DFT results

formula, space group, system, method, result, lab value
CeNiGe, I4₁md, -, r2SCAN meta-GGA, enthalpy of formation -0.74 eV/atom, -
SnSeTe, P3m1, "sheet, 4 layers", PBE+D3(BJ), cleavage energy Ecl 0.51 J/m², -
L12 AgAu₃, Pm3̄m, "+1.5% (001) biaxial strain, out-of-plane dimension fixed", PBE+SOC, mean density of states in a window of roughly ±0.2 eV centred on EF 0.284 states/eV per atom; mean Fermi speed 9.265 10⁵ m/s; energy relative to the unstrained structure 6.648 meV atom⁻¹; ⟨σ∥⟩ (tension positive) 3.784 GPa, -
AlP₃N₄, P4̄3m, -, DFT (PBEsol), lowest ω_opt(Γ) (< 0 if imaginary) -625.7 cm-1, -
2H-MoSSe, P63mc, +1% biaxial strain in the (0001) plane, PET-MAD-S 1.6+D3(BJ) (machine-learned potential), mean κ_lat (T = 300 K) 36.98 W/(m·K); κph(300 K) perpendicular to the c axis 54.57 W/(m·K); lattice thermal conductivity κL along c at 300 K 1.798 W/(m·K); directionally averaged lattice thermal conductivity at 300 K without isotope scattering 41.15 W/(m·K), -
SrNi2Ge2, I4/mmm, -, DFT (PBE), a-axis lattice constant 4.200 Å; c-axis length 10.35 Å; crystal density 6.373 g/cm^3; mean nearest-neighbour distance 2.568 Å; minimum atomic pair distance r_min 2.382 Å, "a = 4.17, c = 10.25 Å"
IrAsI, P3m1, "sheet, 2-layer-thick film", optB88-vdW, cleavage energy Ecl 0.58 J/m², -
LiBa4Bi3O12, Im-3m, -, HSE06 hybrid DFT, calculated minimum direct band gap 2.09 eV; crystal density 7.49 g/cm^3; E_hull (compound itself excluded from the hull) -19 meV atom⁻¹, -
rutile-type silica, -, at p = 2.5 GPa, DFT (PBEsol), ΔV/V -0.847 %, -
W₂MoS₄Se₂, Cm, "sheet, 2-layer-thick film", PET-OMat-S+D3(BJ) (machine-learned potential), cleavage energy Ecl 0.55 J/m², -
La4NpS5, I4/m, -, r2SCAN meta-GGA, highest magnetic moment on any atom 3.73 μ_B; magnetisation μ0M 0.00 T; modulus of the electron spin polarization P(EF) 0.0 %; energy of the lowest non-ferromagnetic order relative to the ferromagnetic state -19 meV per magnetic atom, -
Ge₉Si, R3m, -, GFN1-xTB (tight binding), C44 31.12 GPa; isotropic Poisson ratio (VRH) 0.286; HV (empirical estimate) 5.215 GPa; polycrystalline longitudinal sound velocity 4.959 km s⁻¹; isotropic aggregate VS 2.713 km s⁻¹; θD from elastic constants 311.7 K, -
AuCu3-type ScIn₃, -, -, DFT (PBE), calculated bandgap energy 0.00 eV, -
aluminum arsenate, Cmmm, compare: structure, RPBE, volume calculated with the RPBE functional 9.56 Å³ per atom; formation energy computed using the RPBE functional -1.695 eV/atom, "AlAsO4 (P3121): volume 13.66 Å³/atom (diffraction), formation enthalpy -1431.1 kJ/mol (298.15 K)"
LaBe, P6₃/mmc, -, r2SCAN meta-GGA, average volume per atom 22.6 Å³ per atom, -
Ta6SnSb, Pm-3, -, MS2, enthalpy of formation -0.15 eV/atom, -